{"formula": "Gd3SbO3", "sg": "C2/m", "xc": "r²SCAN", "largest spin magnetic moment in an atom-centered sphere [Bohr magnetons]": 6.86}
{"formula": "Al₅Bi₃O₁₂", "sg": "Ia3̄d", "case": "vacancy on the O sublattice (VO)", "xc": "r²SCAN with HSE06 band edges", "remark": "further charges may be stable", "transition level (0/2+) above E_v [eV]": 2.49, "transition level (0/2+) below E_c [eV]": 1.87, "transition level (2−/0) above E_v [eV]": 3.34, "transition level (2−/0) below E_c [eV]": 1.02}
{"formula": "Ni₆SiV", "sg": "P4/mmm", "xc": "r²SCAN", "density [g/cc]": 8.41, "signed distance to the hull of all other phases (positive above) [meV/atom]": 18, "cohesive energy of the solid [eV/atom]": 4.97, "D(E_F) [per eV per atom]": 0.57}
{"formula": "monoclinic O₇P₂Si", "sg": "P2₁/c", "experimental value": "volume 11.01 Å³/atom (diffraction)", "xc": "r²SCAN", "average volume per atom [Å³/atom]": 11.1}
{"formula": "F₅FrK₄", "sg": "C2/m", "xc": "r²SCAN", "Fr-projected mean phonon frequency [cm^-1]": 54, "K-projected mean phonon frequency [cm^-1]": 130, "F-projected mean phonon frequency [cm^-1]": 176}
{"formula": "Co₃Pt₅", "sg": "P4/mmm", "case": "neutral vacancy on the Pt sublattice (VPt), 2g site at (0, 0, 0.26), under Pt-rich conditions", "xc": "r²SCAN", "unrelaxed defect formation energy [eV]": 1.85, "change in total magnetization [Bohr magnetons]": -0.1}
{"formula": "AsP", "sg": "Pnnm", "xc": "r²SCAN+rVV10", "G [GPa]": 21, "Young's modulus [GPa]": 51}
{"formula": "Br₆Rb₂Tc", "sg": "Fm3̄m", "xc": "r²SCAN+rVV10", "E_form [eV/atom]": -1.31}
{"formula": "Ba₃CdO₆Ru", "sg": "R3̄c", "xc": "r²SCAN", "B/G": 2.56, "longitudinal acoustic velocity [km/s]": 4.84, "transverse elastic wave velocity v_t [km/s]": 2.45, "mean sound speed [km/s]": 2.75, "Debye temperature [K]": 324, "minimal lattice thermal conductivity (k_min) [W/(m K)]": 0.85}
{"formula": "ordered CdSe₀.₆Te₀.₄", "sg": "Imm2", "case": "biaxial ε_∥ = -0.8%, (010) plane", "xc": "PET-OMAD-S+D3(BJ) (machine-learned potential)", "frequency of the lowest Γ-point optical mode (negative values denote imaginary frequencies) [cm^-1]": 26.01}
{"formula": "trigonal Bi₂Mg₃", "experimental value": "a = 4.675, c = 7.416 Å (α (low-temperature), La2O3 type)", "xc": "HSE06+D3", "length of lattice vector a [Å]": 4.565, "c-axis lattice parameter [Å]": 7.198}
{"formula": "InMg₂S₆U", "sg": "R3", "xc": "r²SCAN", "average volume per atom [Å³/atom]": 22.0}